DFT results

r2SCAN meta-GGA predicts that tetragonal IrCuAl2 [P4/mmm] has an electronic density of states near the Fermi level (within about 0.2 eV) of 0.252 states/eV per atom, an average Fermi velocity of 7.409 10⁵ m/s, a directionally averaged bare plasma frequency of 5.683 eV, an in-plane Drude plasma frequency of 5.144 eV, a free-carrier plasma energy in the c direction of 6.630 eV and a directionally averaged resistivity–mean free path product of 12.98 10⁻¹⁶ Ω m².
DFT (PBE) predicts that D022 NbAl3 [I4/mmm] has an electronic density of states near the Fermi level (within about 0.2 eV) of 0.137 states/eV per atom.
r2SCAN+SOC gives orthorhombic Ge2SiC(100) surface [Pmn21] (4.6 Å film) an electronic density of states near the Fermi level (within about 0.2 eV) of 0.383 states/eV per atom.
DFT (PBEsol) gives tetragonal NbRu2 [I4/mmm] (on the lattice of MoRu2) an electronic density of states near the Fermi level (within about 0.2 eV) of 0.900 states/eV per atom, an average Fermi velocity of 4.117 10⁵ m/s, a directionally averaged bare plasma frequency of 6.162 eV, an in-plane Drude plasma frequency of 6.948 eV, a free-carrier plasma energy in the c direction of 4.167 eV and a directionally averaged resistivity–mean free path product of 7.030 10⁻¹⁶ Ω m².
vdW-DF-cx predicts that tetragonal Ti2TaRu3 [P4/mmm] (remark: doubtful) has an electronic density of states near the Fermi level (within about 0.2 eV) of 0.533 states/eV per atom.
In the lab, HfC (Fm-3m) shows a shear modulus of 179 GPa (ceramic, 298 K, self-bonded sintered compact), a Young's modulus of 462 GPa (polycrystal, 298 K, C/Hf 0.967, adjusted to zero porosity), a C11 of 500 GPa, a C12 of 114 GPa (B1 NaCl, 298 K) and a C44 of 180 GPa. DFT (PBE) predicts that rock-salt HfC [Fm-3m] has an electronic density of states near the Fermi level (within about 0.2 eV) of 0.141 states/eV per atom, a polycrystalline shear modulus in the Voigt-Reuss-Hill approximation of 183.7 GPa, a modulus of elasticity (Hill average) of 439.4 GPa, an elastic modulus C11 of 515.0 GPa, an elastic modulus C12 of 103.5 GPa and an elastic modulus C44 of 170.4 GPa.
DFT (PBEsol) gives fluorite-type LuH2 [Fm-3m] an electronic density of states near the Fermi level (within about 0.2 eV) of 0.191 states/eV per atom, an average Fermi velocity of 7.207 10⁵ m/s, a directionally averaged bare plasma frequency of 5.134 eV and a directionally averaged resistivity–mean free path product of 13.74 10⁻¹⁶ Ω m².
r2SCAN meta-GGA gives a (110) slab of NbO (about 8 Å thick, with W for the outermost Nb) an electronic density of states near the Fermi level (within about 0.2 eV) of 0.449 states/eV per atom.
DFT-LDA predicts that orthorhombic CuSe2 [Pnnm] has an electronic density of states near the Fermi level (within about 0.2 eV) of 0.460 states/eV per atom.
DFT-LDA gives monoclinic ordered Ta0.5Nb0.5Mo [P2/m] an electronic density of states near the Fermi level (within about 0.2 eV) of 0.634 states/eV per atom and an average Fermi velocity of 6.421 10⁵ m/s.
WC gives full-Heusler ScPd2Sn an electronic density of states near the Fermi level (within about 0.2 eV) of 0.485 states/eV per atom and an average Fermi velocity of 4.922 10⁵ m/s.
DFT (PBEsol) gives hexagonal VNb3N4 [P-6m2] (on the lattice of VW3N4) an electronic density of states near the Fermi level (within about 0.2 eV) of 0.128 states/eV per atom.
r2SCAN meta-GGA predicts that hexagonal ReB2 (at 12 GPa) has an electronic density of states near the Fermi level (within about 0.2 eV) of 0.193 states/eV per atom.
DFT (PBE) predicts that cubic Co(111) surface [Fd-3m] (9.4 Å film) has an electronic density of states near the Fermi level (within about 0.2 eV) of 1.226 states/eV per atom, a spin polarization near EF of -73.61 % and a max. atomic spin moment ms of 1.842 μB.
DFT (PBEsol) gives cubic YTl [Pm-3m] (on the lattice of MgTl) an electronic density of states near the Fermi level (within about 0.2 eV) of 0.566 states/eV per atom and an average Fermi velocity of 3.168 10⁵ m/s.
revPBE predicts that Ag [Fm-3m] (-0.75% biaxial strain in the (001) plane) (remark: doubtful) has an electronic density of states near the Fermi level (within about 0.2 eV) of 0.272 states/eV per atom.
PW91 gives NiAs-type ScTe [P63/mmc] an electronic density of states near the Fermi level (within about 0.2 eV) of 0.807 states/eV per atom, an average Fermi velocity of 3.286 10⁵ m/s, a polycrystalline shear modulus in the Voigt-Reuss-Hill approximation of 32.97 GPa, a modulus of elasticity (Hill average) of 84.26 GPa, an elastic modulus C11 of 88.85 GPa and an elastic modulus C12 of 34.63 GPa.
DFT (PBEsol) gives B2 IrAl (remark: doubtful) an electronic density of states near the Fermi level (within about 0.2 eV) of 0.233 states/eV per atom and an average Fermi velocity of 3.947 10⁵ m/s.
In experiments on unstrained Pd (Fm-3m), the plasma energy is 5.46 eV (Drude fit by eye to infrared optical constants), the plasma energy is 5.67 eV (from infrared Drude fit, optical) and the plasma energy is 6.5 eV (crystalline, Drude range up to 0.16 eV, damping 0.16 eV, optical). r2SCAN meta-GGA predicts that Pd [Fm-3m] (+2.4% uniaxial strain along [001], other dimensions held) has an electronic density of states near the Fermi level (within about 0.2 eV) of 2.103 states/eV per atom, an average Fermi velocity of 2.844 10⁵ m/s, a directionally averaged bare plasma frequency of 7.110 eV, an in-plane Drude plasma frequency of 7.105 eV, a free-carrier plasma energy in the c direction of 7.120 eV and a directionally averaged resistivity–mean free path product of 4.462 10⁻¹⁶ Ω m².